Calculated properties

compound; space group; case; observed; method; remark; result
Hf6SnSb2; P-62m; -; -; DFT-r2SCAN; -; "mean net atomic charge of Hf from Bader analysis 0.95 e; mean net atomic charge of Sn from Bader analysis -1.94 e; mean net atomic charge of Sb from Bader analysis -1.87 e"
Zr2Ta2FeCo; P4212; superlattice with a 1 + 1 repeat; -; DFT-PBEsol; -; density of states within about 0.4 eV of the Fermi energy 1.175 states/eV per atom
Cu2AgAu; Cm; -; -; DFT-r2SCAN; -; "unscreened intraband plasma energy 8.13 eV; minimum unscreened plasma energy over polarizations 7.99 eV; plasmonic quality factor −ε1/ε2 at 633 nm 1.6; αs (opaque sample) 20 %; daylight transmittance of a 10 nm film 43 %; width of the hyperbolic region 0.00 eV"
Fe2CoNi2Ir7; Cmm2; -; -; DFT-PBEsol; -; magnetic moment 0.4 Bohr magnetons per atom
Ti3O3N2; Cm; Gd incorporated on the Ti sublattice (GdTi), crystallographic site 2a located at 0.07, 0, 0.7; -; DFT-HSE06; 4f levels left out; "charge-state transition level (3+/-) referenced to the VBM 1.44 eV; charge-state transition level (3+/-) under the CBM 1.53 eV"
Sm3Mn4Sn4; Immm; -; -; DFT-r2SCAN; -; "elastic modulus c11 137 GPa; elastic modulus c12 52.6 GPa; elastic modulus c13 38.7 GPa; elastic modulus c22 113 GPa; elastic modulus c23 35.5 GPa; elastic modulus c33 149 GPa"
InP; -; -; volume = 25.03 Å³/atom (diffraction); GFN1-xTB (tight binding); -; volume 27 Å³ per atom
FeCo2Pt3; Cmmm; -; -; DFT-r2SCAN; -; Fe atomic magnetic moment μ(Fe) 3.39 μB
KNaS; P4/nmm; -; -; PET-OMat-S+D3(BJ) (machine-learned potential); -; "Voigt–Reuss–Hill shear modulus 12.49 GPa; E_VRH 32.19 GPa; VRH Poisson's ratio 0.288; polycrystalline longitudinal sound velocity 4.678 km s⁻¹; vt (polycrystal) 2.553 km s⁻¹; Debye temperature derived from elastic moduli 281.9 K"
ScAl2B2N5; Imm2; -; -; DFT (LDA); doubtful: it includes the strain energy of another functional's geometry; ΔHf -1.3 eV/atom
Y4PtAl3; Pmm2; Ga substituting for Pt, 1 in 4; -; rev-vdW-DF2; doubtful: it includes the strain energy of another functional's geometry; energy of substitution 1.3 eV
TaNTe; R-3m; -; -; r2SCAN+rVV10; -; "monolayer work function 4.76 eV; vertical distance between the top and bottom atoms of a layer 6.70 Å; relaxation strain of the exfoliated layer 0.0 %; centre-to-centre layer separation in the crystal 10.40 Å; shortest interlayer contact 4.22 Å"
Ba4MgCd; P4/mmm; -; -; DFT-r2SCAN; -; "nearest-neighbour Ba–Cd distance 3.65 Å; nearest-neighbour Ba–Mg distance 3.75 Å"
Rb3Sr2PaO6; C2/m; -; -; DFT-r2SCAN; -; energy separation between the two highest valence bands 0.00 eV
Al2GeS; I-42d; -; -; strained cells' levels (r2SCAN, without spin-orbit coupling); -; hole deformation potential 0.8 eV
a-Zn-In-Sn-O (cation ratio Zn:In:Sn = 58:23:19); -; -; -; r2SCAN+rVV10; a learned potential made the glass; "Cahill-Pohl minimum thermal conductivity at 300 K 0.93 W/m·K; glass-limit thermal conductivity from Cahill's formula for T ≫ ΘD 1.0 W/m·K; longitudinal sound speed cL 5.07 km s⁻¹; transverse sound velocity 2.50 km s⁻¹"
Sc8CSe4S3; R-3m; -; -; DFT-r2SCAN; -; "unscreened intraband plasma energy 2.79 eV; minimum unscreened plasma energy over polarizations 2.29 eV; lowest bulk plasmon energy 18.98 eV; plasmonic quality factor −ε1/ε2 at 633 nm 0.18; αs (opaque sample) 54 %; daylight transmittance of a 10 nm film 63 %"
Ca4MnFe3O10; P21/c; -; -; DFT-HSE06; -; "largest sphere-integrated Fe moment magnitude 3.98 μB; largest sphere-integrated Mn moment magnitude 3.20 μB; largest sphere-integrated O moment magnitude 0.17 μB"
Ba3SiSe5; I4/mcm; -; -; SCAN; -; volume 30 Å³ per atom
BiSc(BO3)2; R-3; holes; -; r2SCAN + SOC; -; "Seebeck coefficient at 600 K and a carrier concentration of 1e+18 cm⁻³ 801 μV/K; Seebeck coefficient at 600 K and a carrier concentration of 1e+19 cm⁻³ 603 μV/K; Seebeck coefficient at 600 K and a carrier concentration of 1e+20 cm⁻³ 404 μV/K; Seebeck coefficient at 600 K and a carrier concentration of 1e+21 cm⁻³ 208 μV/K"
C2N2; Pbca; 1 GPa; -; HSE06+D3; -; theoretical energy band gap 6.0 eV
chalcopyrite CdGeP2; -; -1% biaxial strain parallel to (001); unstrained CdGeP2 (I-42d): volume = 22.15 Å³/atom (diffraction); DFT (LDA); -; volume 22 Å³ per atom
Cr; Pm-3n; -; -; DFT-r2SCAN; -; "ε″ (interband, 3 eV) 29; ε″ (interband, 5 eV) 7.0"
TiSn2V2S6; C2/m; -; -; DFT-r2SCAN; -; "Vzz at the Ti nucleus -1.76 ×10²¹ V/m²; electric field gradient asymmetry η at the titanium nucleus 0.38; magnitude of CQ(Ti) 10.5 MHz; frequency of the uppermost Ti NQR line 2.22 MHz; Vzz at the Sn nucleus -24.0 ×10²¹ V/m²; electric field gradient asymmetry η at the tin nucleus 0.20"